## CaSnO3 (Cmcm)
DFT-PBEsol results
compression modulus: 141 GPa
measured: CaSnO3 (Pnma): bulk modulus = 167.2 GPa (powder, ultrasonic interferometry)

## NbWS$_2$Te$_2$ (Cm), ultrathin sheet, 1 layer
r2SCAN+D3(BJ) results
near-Fermi-level density of states (DOS, window half-width ≈ 0.2 eV): 0.601 states/eV per atom

## MgScInI6 (P312)
r2SCAN+rVV10 results
energy above the ground-state hull: 47 meV per atom
crystal binding energy relative to isolated atoms: 3.05 eV per atom
ρ$_{calc}$: 4.45 g/cm^3
DFT+SOC formation energy: -1.097 eV per atom

## Al3BAs4 (Pmm2)
DFT (LDA) results
mean atomic volume: 19.9 Å³ per atom

## hexagonal Laves phase Be$_2$W, neutral Va$_{\mathrm{Be}}$ center (site 2 of 2), 36-atom cell, W-rich
DFT-HSE06 results
remark: doubtful: it includes the strain energy of another functional's geometry
E$_f$: 2.65 eV

## tetragonal FeNi(101) deposited on orthorhombic tantalum monoboride (001)
r2SCAN+rVV10 results
ideal work of separation (W$_{sep}$): 4.73 J/m^2
smallest cross-interface atomic separation: 2.08 Å
interfacial contact potential: 1.34 eV

## C$_{12}$H$_{28}$Cd$_3$N$_{30}$O$_2$ (C2)
r2SCAN+rVV10 results
elastic stiffness constant C$_{44}$: 11.0 GPa
elastic stiffness constant C$_{55}$: 14.6 GPa
elastic stiffness constant C$_{66}$: 9.8 GPa
elastic stiffness constant C$_{15}$: 2.2 GPa
elastic stiffness constant C$_{25}$: 8.0 GPa
elastic stiffness constant C$_{35}$: -1.9 GPa

## LaRh2Ge (Cmcm)
DFT-r2SCAN results
unsigned quadrupole coupling constant (QCC) of Ge: 18.2 MHz
maximum germanium nuclear quadrupole resonance (NQR) frequency: 3.03 MHz